Calculated properties

Calculations on a vacant Ge site in trigonal BaGe4O9 in #150 (at (x, y, z) = (0.15, 0.66, 0.59), Wyckoff 6g) with r²SCAN with HSE06 band edges (remark: The perfect crystal gains by a distortion that a defect or a carrier set off in another calculation, so it is probably unstable at 0 K, and these numbers are for the undistorted form) yield an E_ZPL (electron capture, initial charge +1) of 2.98 eV, a structural relaxation energy after a defect of charge +1 captures an electron of 1.12 eV, a photoluminescence peak energy for radiative recombination of a conduction-band electron with the defect in charge state +1 of 1.85 eV and a luminescence band width at 300 K for capture of an electron by the defect with charge +1 of 0.69 eV. Calculations on orthorhombic Pd2Cd5Au in #65 with DFT-r2SCAN yield a mean bond length at the Cd site for 12-fold coordination of 2.956 Å. With r²SCAN+rVV10, we obtain for trigonal PdGe2Te2I2Br2(0001) surface in #164 a surface energy γ of 0.12 J m⁻². With DFT-HSE06, we obtain for monoclinic InAl3As2Sb2 in #8 a direction-averaged hole mass mh (harmonic mean) of 0.249 m0. With HSE06 + SOC, we obtain for electron carriers in monoclinic Cs3VO(CO3)(O2)2 in #8 (remark: The electrons are so heavy that they may hop rather than move in bands, which the calculation assumes) a 900 K Seebeck coefficient when doped to 1e+18 carriers per cubic centimeter of -758 μV K⁻¹, a 900 K Seebeck coefficient when doped to 1e+19 carriers per cubic centimeter of -560 μV K⁻¹, a 900 K Seebeck coefficient when doped to 1e+20 carriers per cubic centimeter of -361 μV K⁻¹ and a 900 K Seebeck coefficient when doped to 1e+21 carriers per cubic centimeter of -157 μV K⁻¹. Calculations on tetragonal Sr2Ir3PdGe4 in #115 with DFT-r2SCAN yield a B0 of 126 GPa. With DFT-r2SCAN, we obtain for tetragonal MnCo2Pt9 in #123 a ρ × λ (worst axis) of 10.3 ×10⁻¹⁶ Ω m² and a current spin polarisation P of 16 %. Calculations on Cd on the Mn site in orthorhombic perovskite LaMnO3 (1/8 substitution) with BEEF-vdW (remark: doubtful: it includes the strain energy of another functional's geometry) yield a substitution energy E_sub of 2.08 eV. With DFT-r2SCAN, we obtain for orthorhombic ZnBeSe2 in #33 a frequency of the highest polar LO mode of 528 cm-1. Calculations on monoclinic Pd6CuTe in #12 with DFT-r2SCAN yield an atomic volume of 15.4 Å3/atom. With TM, we obtain for SrMgZnSi2 in P42/mmc a density of states within about 0.2 eV of the Fermi energy of 0.309 states/eV per atom. Calculations on interstitial Li in a-WO3 (average over sites) with DFT-HSE06 (remark: this method failed its lab check; a learned potential made the glass; the carrier often lies away from the defect) yield a charge-state transition level (1+/0) referenced to the VBM of 3.33 eV and a charge-state transition level (1+/0) under the CBM of 0.44 eV. Calculations on tetragonal RbReF8 in #129 with DFT-r2SCAN yield an absolute value of the nuclear quadrupole coupling constant of rhenium of 1107 MHz and a highest-frequency Re NQR line of 332 MHz. Calculations on Cs4IrO6 in R-3c with DFT-HSE06 yield a maximum absolute local magnetic moment on Ir (atomic-sphere integration) of 0.40 μB and a maximum absolute local magnetic moment on O (atomic-sphere integration) of 0.29 μB. As measured, Co2FeAl (Fm-3m) has a saturation moment per atom of 1.35 μB (polycrystal, 4.2 K, SQUID magnetometry). With LDA (VWN), we obtain for full-Heusler Co2FeAl a net magnetization of 1.21 μ_B/atom. With DFT (LDA), we obtain for a two-dimensional crystal of monoclinic BiInSb2Te6 in #6 (1-layer slab) a calculated E_gap of 0.25 eV. With DFT-PBEsol, we obtain for trigonal Zr3C2 in #164 a calculated E_gap of 0.00 eV. Calculations on VCr2Pt8 in Immm with r²SCAN + SOC yield a magneto-crystalline anisotropy energy density K_MCA of 3.62 MJ/m³ and an E_MCA of 1.9 meV per magnetic atom. Calculations on CaAl9ZrO15(BO3) in P63/m with DFT-r2SCAN yield a distance between the nearest boron and oxygen atoms of 1.37 Å, a distance between the nearest aluminum and oxygen atoms of 1.82 Å, a distance between the nearest zirconium and oxygen atoms of 2.13 Å and a distance between the nearest calcium and oxygen atoms of 2.40 Å. With DFT-HSE06, we obtain for monoclinic Na2IrH2F8 in #12 a maximum absolute local magnetic moment on Ir (atomic-sphere integration) of 0.54 μB. Calculations on an orthorhombic SnS(100)/α-GaGeTe(0001) stack with r²SCAN+rVV10 yield a W_sep of 0.282 J m⁻², a minimum interfacial distance of 3.66 Å and a potential step due to the interface dipole of 0.0822 eV. Calculations on a rhombohedral CdCl2(0001)/rhombohedral NiCl2(0001) stack with r²SCAN+rVV10 yield a W_sep of 0.179 J m⁻², a minimum interfacial distance of 3.49 Å and a potential step due to the interface dipole of 0.0110 eV. With DFT-r2SCAN, we obtain for monoclinic SrAgCuSe2 in #12 an energy above the convex hull of 94 meV/atom, a cohesive energy of the solid of 3.67 eV per atom and a mass density of 6.09 g/cm3. With r²SCAN+rVV10, we obtain for trigonal Nb3SeI3Br4 in #156 (at 600 kelvin) a 100 × F_cubic/F_harmonic at classical thermal displacements of 22, a four-phonon scattering as a percentage of all scattering of heat-carrying phonons of 8 and a percent of lattice heat conduction due to interband phonon tunneling of 7. With HSE06 + SOC, we obtain for positive charge carriers (holes) in rhombohedral InGeTe3 in #148 a maximum PF/τ at 300 K of 11 ×10¹⁰ W/(m K² s), a maximum PF/τ at 600 K of 26 ×10¹⁰ W/(m K² s) and a maximum PF/τ at 900 K of 34 ×10¹⁰ W/(m K² s). Calculations on tetragonal Zn2GeSiSb4(211) surface in #82 with DFT-r2SCAN yield a surface energy γ of 0.64 J m⁻². Calculations on the (211) surface of B2 RhGa in Pm-3m with r²SCAN+rVV10 yield a surface energy γ of 1.83 J m⁻². Calculations on a neutral vacant Se site in monoclinic BaSe2O5 in #14 (4e site (0.19, 0.61, 0.74), under Se-rich conditions) with DFT-r2SCAN yield a defect formation energy of 3.46 eV. Calculations on tetragonal Rh5Au in #123 with DFT-PBEsol yield a frequency of the lowest Γ-point optical mode (negative values denote imaginary frequencies) of 76.93 cm-1. Calculations on Cu2STe in R3m with DFT-HSE06 yield an enthalpy of formation of -0.06 eV per atom. Calculations on triclinic HgVO3(01-2) surface in #2 with DFT-r2SCAN yield a surface energy γ of 0.32 J m⁻². With r²SCAN+rVV10, we obtain for triclinic GaSeS in #1 a conduction-band effective mass of 0.38 m0.